Ga4AsN3 in P-43m was studied in WC (remark: doubtful: it includes the strain energy of another functional's geometry), where its alloy formation enthalpy from the F-43m parent compounds GaAs and GaN equals 288.8 meV per atom.
Within HSE06, CoSb2O3I2 in P-1 is found to have a calculated electronic band gap of 3.02 eV.
BaRh5As3 in Cmcm was studied in r2SCAN, where its barium 5d density of states at the Fermi energy per eV per barium atom equals 0.18, its rhodium 4d density of states at the Fermi energy per eV per rhodium atom equals 0.57, its arsenic 4s density of states at the Fermi energy per eV per arsenic atom equals 0.020 and its arsenic 4p density of states at the Fermi energy per eV per arsenic atom equals 0.24.
Ti2Cu2Zn in I4/mmm was studied in r2SCAN, where its density of states at the Fermi level equals 0.39 per eV per atom.
Within r2SCAN, LiAgC2 in P-6m2 is found to have a C11 of 36.9 GPa, a C12 of 21.1 GPa, a C13 of 3.6 GPa, a C33 of 412 GPa and a C44 of 3.1 GPa.
Ba6AgIn3 in P21/m was studied in r2SCAN+rVV10, where its magnetic moment per atom equals 0.00 μB/atom.
Ni9CuSn2 in P4/mmm was studied in r2SCAN, where its nickel 3d density of states at the Fermi energy per eV per nickel atom equals 0.92, its copper 3d density of states at the Fermi energy per eV per copper atom equals 0.37, its tin 5s density of states at the Fermi energy per eV per tin atom equals 0.087 and its tin 5p density of states at the Fermi energy per eV per tin atom equals 0.19.
O_{i} in α-anhydrous magnesium sulfate (at the chemical potential limit most favorable to the defect) was studied in r2SCAN with HSE06 band edges, where its midgap formation energy equals 3.75 eV.
Li5HF4 in R-3m was studied in mBJ, where its electron effective mass equals 0.89 mₑ.
FeBr3 in P1 was studied in HSE06, where its magnitude of the largest Fe magnetic moment within atomic spheres equals 3.86 Bohr magnetons and its magnitude of the largest Br magnetic moment within atomic spheres equals 0.19 Bohr magnetons. Experiment gives FeBr3 (R-3) an ordered moment of 4.9 μB (single crystal, for Fe, 4.8 K, single-crystal neutron diffraction).
a MgZrPt2(100) slab in Fm-3m (MgZr-terminated, with 2 Pt beneath) was studied in r2SCAN, where its work function equals 3.92 eV.
Within r2SCAN, CuSb3(PO4)6 in R3 is found to have an average Bader volume of Cu of 7.3 Å3, an average Bader volume of Sb of 8.4 Å3, an average Bader volume of P of 2.8 Å3 and an average Bader volume of O of 15.5 Å3.
Within DD-RSH-CAM, N_{O} in baddeleyite-type tantalum oxide nitride (remark: further charges may be stable) is found to have a charge-state transition level (3+/−) referenced to the VBM of 1.22 eV and a charge-state transition level (3+/−) under the CBM of 2.16 eV.
Within r2SCAN, Sr2AgZn in Amm2 is found to have a C11 of 47.5 GPa, a C12 of 23.6 GPa, a C13 of 21.6 GPa, a C22 of 37.0 GPa, a C23 of 21.6 GPa and a C33 of 34.2 GPa.
Sr2Zn4GeSi3 in P-4m2 (+2% biaxial strain in the (001) plane) was studied in r2SCAN, where its out-of-plane strain ε⊥ for the (001) orientation equals -1.206 %.
La4Pt3Sn in Pmm2 was studied in r2SCAN, where its G equals 21.6 GPa, its Young modulus equals 59.3 GPa, its Poisson ratio equals 0.37, its density ρ equals 9.67 g cm⁻³, its inverse volume compressibility equals 78.6 GPa and its elastic anisotropy (universal index) equals 0.66.
ErCo6Ge6 in P6/mmm was studied in r2SCAN, where its mean atomic volume equals 13.2 Å3/atom.
KTlPdBr4 in Pmmm was studied in r2SCAN+rVV10, where its mean Bader effective charge QB of K equals 0.85 e, its mean Bader effective charge QB of Tl equals 0.70 e, its mean Bader effective charge QB of Pd equals 0.45 e and its mean Bader effective charge QB of Br equals -0.50 e.
Within optB86b-vdW, diamond cubic elemental silicon in Fd-3m is found to have a stiffness matrix element C33 of 154 GPa, a stiffness matrix element C44 of 75.3 GPa and a stiffness matrix element C66 of 75.3 GPa. When it is measured, the C33 is 165.7 GPa (single crystal, literature standard; sample axes, axes 1 and 2 not cube axes) and the C44 is 79.6 GPa (cubic, single crystal, 298 K).
Within r2SCAN shifted to the HSE06 gap, ScPaV2O8 in I-4 is found to have a no(589 nm) of 2.69 and a c-axis refractive index at 589 nm of 2.75.
Within PBEsol, β-manganese monoselenide is found to have a mean atomic volume of 24.6 Å3/atom. When MnSe (F-43m) is measured, the volume is 24.64 Å³/atom (diffraction).
Within r2SCAN+rVV10, the P63/mmc MoTe2(0001)/Fm-3m MgO(100) interface is found to have a work of interfacial separation of 0.41 J m⁻², a shortest distance across the interface of 3.29 angstrom and an interface dipole of -0.01 eV.
BeFeGe2O6 in C2/c was studied in r2SCAN+U, where its EFG Vzz (Ge) equals -5.71 ×10²¹ V/m², its (Vxx − Vyy)/Vzz at the Ge site equals 0.50, its abs(CQ) for Ge equals 27.1 MHz and its highest ν_NQR(Ge) equals 4.42 MHz.
YbOs2Si2 in I4/mmm was studied in r2SCAN, where its σ_abs/V for a small spherical nanoparticle in water at λ = 400–700 nm equals 19 μm²/μm³ and its σ_abs/V for a small spherical nanoparticle in water at λ = 700–1350 nm equals 8.8 μm²/μm³.
amorphous Hf–Ta–O (21.5 at.% Hf, 10.1 at.% Ta and 68.4 at.% O) was studied in r2SCAN+rVV10 (remark: a learned potential made the glass), where its average Z*(Hf) equals 5.14 e, its average Z*(O) equals -2.48 e and its average Z*(Ta) equals 5.86 e.
ScMg2Pd2 in C2/m was studied in r2SCAN, where its G equals 31.2 GPa, its Young modulus equals 83.9 GPa, its Poisson ratio equals 0.34, its density ρ equals 5.80 g cm⁻³, its inverse volume compressibility equals 88.1 GPa and its elastic anisotropy (universal index) equals 4.3.
H_{i} in alarsite (aluminum orthoarsenate) (at the chemical potential limit most favorable to the defect) was studied in r2SCAN with HSE06 band edges, where its formation energy at the VBM for charge state +1 equals -2.15 eV, its formation energy at the VBM for charge state 0 equals 2.01 eV and its formation energy at the VBM for charge state -1 equals 6.34 eV.
trimagnesium dinitride in P63/mmc was studied in PBEsol, where its lowest zone-center optical phonon frequency (negative if imaginary) equals 137.1 cm-1, its average electronic part of the relative permittivity equals 5.638 and its directionally averaged long-wavelength refractive index equals 2.374. Measurements on Mg3N2 (Ia-3) find a refractive index of 2.3 (film, at 886 nm, spectroscopic ellipsometry).
Within r2SCAN, Ca4TeSeF4 in Cmmm (+1% biaxial strain in the (001) plane) is found to have a mean atomic volume of 18.8 Å3/atom.
Within HSE06, VMo in P4/mmm (superlattice, 3/3 stacking) is found to have a formation enthalpy of -0.09 eV/atom.
Within r2SCAN, the (01-12) surface of Sc2O3 in R-3c (ending in O over Sc) is found to have an occupied surface-state level above the bulk VBM of 0.38 eV and a mean in-plane tensile surface stress of -0.3 N/m.
Within r2SCAN, a tetragonal Rb2KScF6(112) slab (terminated by 2 F, with F beneath, from the bulk band edges) is found to have a conduction band minimum below the vacuum level of 0.82 eV.